formula, symmetry, system, functional, V/N [Å³/atom], measured
AuIrSe₂, R3̄m, -, DFT-HSE06, 22.3, -
cubic double perovskite Ba₂BiTaO₆, -, -, DFT-r2SCAN, 15.9, -
Rh₂PtTi₂Al₂, R3m, "(1,1) superlattice", DFT-PBEsol, 15.3, -
TiW₇, Im3̄m, -, DFT-r2SCAN, 15.8, -
CaPdBi₂, P4/nmm, -, r2SCAN+rVV10, 25.7, -
Fe₃Al₂Si, P3̄m1, -, DFT-PBEsol, 11.0, -
La₂In₃, P4/mbm, -, DFT-r2SCAN, 30.3, -
Bi2Se2ICl, Cm, -, r2SCAN+D3(BJ)-ATM, 33.3, -
CH₈N₄O₄S, P1̄, under 2 GPa pressure, r2SCAN+D3(BJ), 7.8, -
TiSnPtSe₆, P312, under 3 GPa pressure, r2SCAN+rVV10, 22.3, -
Na₂CrZrSe₄, P2/m, -, DFT-r2SCAN, 22.4, -
Cs₂RbKF₄, P2/m, -, PET-MAD-S 1.6+D3(BJ) (machine-learned potential), 23.3, -
V₇Ir, I4/mmm, -, PET-OMat-S (machine-learned potential), 13.4, -
La4ZrN4, R-3m, -, optB86b-vdW, 18.6, -
Sn2OF5, C2, -, DFT-r2SCAN, 16.0, "Sn2OF5 (C2/m): volume = 14.19 Å³/atom (293 K, diffraction)"
Zr₃Au₂Zn₉, Immm, -, DFT-r2SCAN, 16.3, -
Y₃Ga₂PbGe, Cm, -, r2SCAN+SOC, 23.8, -
Ti2TaNb5, P42/mmc, -, PET-MAD-S 1.6 (machine-learned potential), 17.9, -
CsLiI₂, P4/nmm, -, DFT-PBEsol, 39.8, -
V₄Pt, R3̄m, -, PET-OMat-S (machine-learned potential), 13.7, -
PdSnAs, F4̄3m, -, DFT-r2SCAN, 21.0, -
InGaMgO4, Imma, -, DFT-PBEsol, 11.6, -
L12 TiRh₃, -, +3.6% equibiaxial strain in (110), DFT-PBEsol, 14.5, unstrained TiRh3 (Pm-3m): volume = 13.96 Å³/atom (diffraction)
HfGeTe₄, Cm, -, rev-vdW-DF2, 32.4, "HfGeTe4 (Cmc21): volume = 29.03 Å³/atom (290 K, diffraction)"
SmMn6Sn6, P6/mmm, -, DFT-r2SCAN, 19.9, -
Sb₁₄B₁₉N₁₉Te₁₄S₇, P3, -, r2SCAN+rVV10, 19.8, -
Zr2Ti4TaMoGe4, I4mm, -, DFT-HSE06, 16.7, -
SrPtSeO₆, P312, -, DFT-r2SCAN, 13.3, -
CuPdO₂, Pmna, -, DFT-r2SCAN, 11.6, -
Fr2H2Po, C2/c, -, r2SCAN+rVV10, 38.0, -
YZrNi₂Si₂, Pmn2₁, -, DFT-r2SCAN, 15.9, -
Ti₂TaCo, I4/mmm, -, PET-OMat-S (machine-learned potential), 15.4, -